Computed values

With r2SCAN+rVV10, we obtain for Ba$_{6}$Bi$_{3}$Sb (P2$_{1}$/c, #14) a cell volume per atom of 49 Å3/atom.
Calculations on Mo2Al (I4/mcm) with PET-MAD-S 1.6 (machine-learned potential) yield a cell volume per atom of 15 Å3/atom.
Calculations on Na2CeYSe4 (P2/m) with r2SCAN+rVV10 yield a cell volume per atom of 26 Å3/atom.
With r2SCAN+rVV10, we obtain for C$_{7}$H$_{6}$CuN$_{5}$ (P2$_{1}$, #4) a cell volume per atom of 10 Å3/atom. In the lab, C7H6CuN5 (P21) shows a volume of 10.72 Å³/atom (296 K, diffraction).
Calculations on NbB$_{3}$ (R$\bar{3}$m, #166) with TM yield a cell volume per atom of 9 Å3/atom.
With r2SCAN+rVV10, we obtain for MoAs$_{2}$Te$_{2}$ (P3m1, #156) a cell volume per atom of 26 Å3/atom.
With r2SCAN+U, we obtain for BaCuBe$_{2}$F$_{8}$ (C2/m, #12) a cell volume per atom of 13 Å3/atom.
With r2SCAN, we obtain for TaMoIrRh (Pmmm, #47) a cell volume per atom of 15 Å3/atom.
Calculations on In2SnBi3 (P21/m) with r2SCAN+rVV10 yield a cell volume per atom of 29 Å3/atom.
Calculations on Sr$_{4}$MgZn$_{3}$ (P4/mmm, #123) with PBEsol yield a cell volume per atom of 30 Å3/atom.
Calculations on Os$_{3}$Al$_{2}$Ge$_{3}$ (P$\bar{4}$n2, #118) with r2SCAN yield a cell volume per atom of 15 Å3/atom.
With r2SCAN+rVV10, we obtain for Y2GeTe4 (P2/c) a cell volume per atom of 33 Å3/atom.
With HSE06, we obtain for NbPtCu$_{2}$ (P4/mmm, #123) a cell volume per atom of 15 Å3/atom.
Calculations on Rb$_{2}$LiCrCl$_{6}$ (P$\bar{3}$m1, #164) with r2SCAN+U+rVV10 yield a cell volume per atom of 24 Å3/atom.
With PBEsol, we obtain for Mo$_{2}$Mn$_{2}$CrFe (C2/m, #12) a cell volume per atom of 12 Å3/atom.
Calculations on Li$_{2}$TaO$_{3}$ (C2/m, #12) (ordered, space group Immm) with SevenNet-l3i5 (machine-learned potential) yield a cell volume per atom of 9 Å3/atom.